Comparing methods with experiment: volume

Cs5AsP4S12 (P42/m). Calculations give 29.64 Å³/atom with r2SCAN+rVV10. Experiment gives 30.63 Å³/atom (293 K, diffraction).

NiCN2 (P63/mmc). Calculations give 8.998 Å³/atom with PBEsol, 9.8 Å³/atom with r2SCAN, 9.67 Å³/atom with r2SCAN+rVV10, 9.777 Å³/atom with SevenNet-l3i5 (machine-learned potential) and 9.86 Å³/atom with PBE. Experiment gives 9.98 Å³/atom (293 K, diffraction).

Nb3Tl (Pm-3n). Calculations give 18.36 Å³/atom with PBEsol, 18.86 Å³/atom with r2SCAN, 19.28 Å³/atom with SevenNet-0 (machine-learned potential), 18.4 Å³/atom with PET-OMAD-S (machine-learned potential) and 18.38 Å³/atom with SG4. In the lab it is 18.58 Å³/atom (diffraction).

Ta2PdS6 (C2/m). Calculations give 20.04 Å³/atom with rVV10, 19.3 Å³/atom with rev-vdW-DF2, 18.02 Å³/atom with PBEsol, 18.85 Å³/atom with r2SCAN, 17.97 Å³/atom with LDA, 19.5 Å³/atom with r2SCAN+rVV10, 19.18 Å³/atom with vdW-DF3-opt2 and 19.37 Å³/atom with r2SCAN+D3(BJ). In the lab it is 19.25 Å³/atom (diffraction).

Ba2(C3O3N3)(OCN) (P-1). Calculations give 13.75 Å³/atom with r2SCAN and 14.88 Å³/atom with HSE06. Experiment gives 13.70 Å³/atom (293 K, diffraction).

AuCu3-type UAl3. Calculations give 18.63 Å³/atom with AM05, 19.5 Å³/atom with PBE, 19.2 Å³/atom with MACE-MPA-0 (a learned potential that was trained on PBE), at its own relaxed structure and not DFT's, 19.6 Å³/atom with PET-OMATPES (a learned potential that was trained on r2SCAN), at its own relaxed structure and not DFT's, 19.71 Å³/atom with PBE0, 18.31 Å³/atom with LDA, 18.83 Å³/atom with PBEsol and 19.73 Å³/atom with HSE06. Experiment gives 19.23 Å³/atom (diffraction).

Lu2FeS4 (Fd-3m). Calculations give 22.48 Å³/atom with r2SCAN. Measurements give 22.54 Å³/atom (diffraction).

kalsilite (KAlSiO4) (P63). Calculations give 14.57 Å³/atom with HSE06, 14.99 Å³/atom with SevenNet-l3i5 (machine-learned potential), 14.18 Å³/atom with r2SCAN+rVV10, 14.97 Å³/atom with PBE, 14.46 Å³/atom with PET-OMAD-S (machine-learned potential), 14.5 Å³/atom with PBEsol, 14.29 Å³/atom with SCAN and 14.39 Å³/atom with r2SCAN. Measurements give 14.35 Å³/atom (diffraction) and 14.32 Å³/atom (diffraction).

vacancy-ordered double perovskite Cs2TeCl6 (Fm-3m). Calculations give 31.3 Å³/atom with PET-MAD-S 1.6+D3(BJ) (machine-learned potential), 28.97 Å³/atom with PET-OMAD-S+D3(BJ) (machine-learned potential), 31.49 Å³/atom with PBEsol, 35.23 Å³/atom with PBE, 37.87 Å³/atom with MS-PBEl, 34.32 Å³/atom with mBEEF, 33.37 Å³/atom with LC-ωPBE and 32.58 Å³/atom with r2SCAN. In the lab it is 31.65 Å³/atom (diffraction).

Rb2Cu2Si8O19 (P21/m). Calculations give 15.29 Å³/atom with r2SCAN+U and 15.27 Å³/atom with r2SCAN. In the lab it is 15.23 Å³/atom (diffraction).

C6H18Cl4N2Pt (P21/c). Calculations give 10.04 Å³/atom with r2SCAN+rVV10. Measurements give 10.65 Å³/atom (293 K, diffraction).

CuFeS2 (I-42d). Calculations give 15.88 Å³/atom with LDA, 18.65 Å³/atom with HSE06, 17.96 Å³/atom with PBE, 18.62 Å³/atom with PBE0, 18.57 Å³/atom with BEEF-vdW, 17.68 Å³/atom with revTPSS, 18.58 Å³/atom with r2SCAN0 and 17.76 Å³/atom with r2SCAN+D4. Measurements give 18.22 Å³/atom (diffraction) and 18.22 Å³/atom (diffraction).

Ti3P-type Nb3Si (P42/n). Calculations give 17.1 Å³/atom with MACE-MPA-0 (machine-learned potential), 17.01 Å³/atom with r2SCAN, 17.24 Å³/atom with CHGNet 0.3.0 (machine-learned potential), 16.63 Å³/atom with PBEsol, 16.9 Å³/atom with r2SCAN+rVV10 and 16.76 Å³/atom with revTPSS. Measurements give 16.95 Å³/atom (diffraction).

NaBaSbS3 (P21/c). Calculations give 26.95 Å³/atom with r2SCAN+rVV10 and 27.59 Å³/atom with r2SCAN. Experiment gives 26.95 Å³/atom (296 K, diffraction).

C15 NaPt2 (Fd-3m). Calculations give 17.62 Å³/atom with r2SCAN, 18.14 Å³/atom with PBE, 16.89 Å³/atom with LDA, 17.42 Å³/atom with PET-OMAD-S (machine-learned potential), 17.43 Å³/atom with PBEsol, 18.14 Å³/atom with optB88-vdW, 17.55 Å³/atom with WC and 17.63 Å³/atom with HSE06. In the lab it is 17.45 Å³/atom (diffraction).

Re2O5(SO4)2 (Pbcm). Calculations give 12.53 Å³/atom with r2SCAN+rVV10. Experiment gives 12.70 Å³/atom (153 K, diffraction).